rhombohedral SnMg<sub>6</sub>SSe<sub>6</sub> [R3m]
functional: TM
remark: doubtful: it includes the strain energy of another functional's geometry
formation energy: -1.19 eV per atom

scheelite-type VYO<sub>4</sub>
functional: DFT-r2SCAN
G-modulus: 64 GPa
Young's modulus E: 169 GPa
lab value: VYO4 (I41/amd): Young's modulus = 133 GPa

full-Heusler SnCo<sub>2</sub>Mn
functional: DFT-PBEsol
orbital magnetic moment μ<sub>L</sub> of the most magnetic species: 0.019 μB

tetragonal AuAg<sub>2</sub>SbSe<sub>4</sub> [I-4]
functional: r2SCAN+rVV10
5p orbital population per Sb atom (occupied states): 2.6
4p orbital population per Se atom (occupied states): 4.6
occupied Se 4p band centre relative to E<sub>F</sub>: -3.45 eV

monoclinic MnP<sub>2</sub>O<sub>8</sub> [C2/c], at 600 K
functional: r2SCAN+U
median heat-carrier speed in the least thermally conductive direction: 2.6 km s⁻¹
median relaxation time of heat-carrying phonons along the lowest-κ direction: 5.5 ps

rhombohedral Al<sub>7</sub>GaO<sub>12</sub> [R-3]
functional: DFT-r2SCAN
hole effective mass m<sub>h</sub>* in the (001) plane: 4.4 m₀
effective mass of holes in the c direction: 4.0 m₀

TlLa16Ir15O48 [P-1]
functional: r2SCANh
remark: with spin-orbit coupling
ΔE vs. competing phases: 51 meV atom⁻¹

TbCrO4 [I4122]
functional: r2SCAN+U
formation energy: -2.81 eV per atom

orthorhombic Ge<sub>2</sub>ON<sub>2</sub> [Cmc2<sub>1</sub>]
functional: G0W0 with spin-orbit coupling
theoretical band gap E<sub>g</sub>: 5.06 eV

tetragonal Sr<sub>3</sub>Te<sub>2</sub>S [I4/mmm], fluorine incorporated on the tellurium sublattice (FTe), in the growth that favours it most
functional: r2SCAN+rVV10 with HSE06 band edges
remark: further charges may be stable
defect formation energy ΔH<sub>D</sub>,q (q = +1, E<sub>F</sub> = E<sub>V</sub>): -1.30 eV
defect formation energy ΔH<sub>D</sub>,q (q = -1, E<sub>F</sub> = E<sub>V</sub>): 4.12 eV

tetragonal Al<sub>7</sub>Sr<sub>6</sub>O<sub>16</sub>F [I-42d]
functional: r2SCAN shifted to the HSE06 gap
E<sub>onset</sub> (direct absorption, α = 1/μm): 5.61 eV
theoretical energy difference ΔE (absorption onset minus band gap): 0.35 eV
E<sub>onset</sub> (direct absorption, α = 10/μm): 6.47 eV
absorption coefficient at 589 nm from direct transitions: 0.00 per μm
ideal PCE at 0.5 μm absorber thickness (direct transitions only): 0.0 %

orthorhombic MoTiP<sub>2</sub> [Imm2]
functional: DFT-r2SCAN
absolute value of eQV_zz/h at the molybdenum nucleus: 2.53 MHz
highest ν<sub>NQR</sub>(Mo): 0.681 MHz

rhombohedral CsBrF<sub>6</sub> [R-3m]
functional: DFT-r2SCAN
ρ: 3.611 g/cm3
mean nearest-neighbor separation: 2.053 angstrom
lattice constant a: 5.773 angstrom
c-axis lattice parameter: 15.62 angstrom
avg. NN distance at the Br site (6 neighbors): 1.880 angstrom

orthorhombic PaCoAgO<sub>4</sub> [Imma]
functional: r2SCAN+U
energy separation to the next valence band of the same spin: 0.00 eV

monoclinic AuCuSe<sub>2</sub>S<sub>2</sub> [P2<sub>1</sub>/m], at 600 K
functional: DFT-r2SCAN
κ<sub>L</sub> ∥ a (within one 100 nm grain): 0.78 W/m-K
κ<sub>L</sub> along b in a single 100 nm grain: 2.0 W/m-K
intragrain lattice thermal conductivity along c for a grain size of 100 nm: 2.1 W/m-K

orthorhombic BiLaO<sub>2</sub>S [Cmcm]
functional: DFT-HSE06
theoretical band gap E<sub>g</sub>: 3.26 eV

β-V2O5 [P21/m]
functional: PET-MAD-S 1.6+D3(BJ) (machine-learned potential)
cell volume per atom: 11.2 Å^3/atom
lab value: V2O5 (Pmmn): volume = 12.65 Å³/atom (diffraction)

triclinic ZrHf<sub>3</sub>O<sub>8</sub> [P-1]
functional: DFT-r2SCAN
m*<sub>DOS</sub> (electrons): 2.2 m₀
N<sub>c</sub> at 300 K: 8.4e+19 per cm³
energy difference between the first and second conduction bands: 0.27 eV
valence-band hole effective mass: 2.5 m₀
density of states effective mass of holes: 3.8 m₀
effective density of states in the valence band at 300 K: 1.9e+20 per cm³

orthorhombic PbIBr [Pnma], tellurium incorporated on the iodine sublattice (TeI)
functional: DFT-HSE06
remark: further charges may be stable
(3+/+) defect level above the top of the valence band: 1.08 eV
(3+/+) defect level below the bottom of the conduction band: 2.18 eV
(+/-) defect level above the top of the valence band: 1.13 eV
(+/-) defect level below the bottom of the conduction band: 2.12 eV

orthorhombic SnAgSbS<sub>4</sub> [Imma]
functional: r2SCAN shifted to the HSE06 gap
static refractive index n(0): 3.03
ε<sub>∞</sub>: 9.20
refractive index at 589 nm: 3.15
optical anisotropy Δn in the long-wavelength limit: 0.092
589 nm birefringence: 0.278
E<sub>onset</sub> (direct absorption, α = 1/μm): 1.55 eV

monoclinic Ca<sub>6</sub>Se<sub>3</sub>O<sub>2</sub> [C2/m], -1% biaxial strain in the (001) plane
functional: PET-MAD-S 1.6 (machine-learned potential)
lowest ω<sub>opt</sub>(Γ) (< 0 if imaginary): 52.26 cm⁻¹

tetragonal ZnNi<sub>12</sub>Hf<sub>3</sub> [P4/mmm]
functional: DFT-r2SCAN
principal EFG component V<sub>zz</sub> at the Zn site: -0.06 ×10²¹ V/m²
asymmetry parameter of the electric field gradient at Zn: 0.00
absolute value of eQV_zz/h at the zinc nucleus: 0.182 MHz
highest ν<sub>NQR</sub>(Zn): 0.054 MHz

orthorhombic Al<sub>6</sub>Ni<sub>7</sub>Na<sub>3</sub>O<sub>24</sub> [Amm2]
functional: DFT-r2SCAN
remark: the magnetic order is undecided
highest magnetic moment on any atom: 1.93 μB
magnetisation μ<sub>0M</sub>: 0.08 T
energy by which FM order is favored over the best competing order: 0.0 meV per magnetic atom

monoclinic Ru<sub>2</sub>Pd<sub>2</sub>Ca<sub>2</sub>Si<sub>3</sub>Ge [C2]
functional: DFT-PBEsol
K<sub>0</sub>: 125 GPa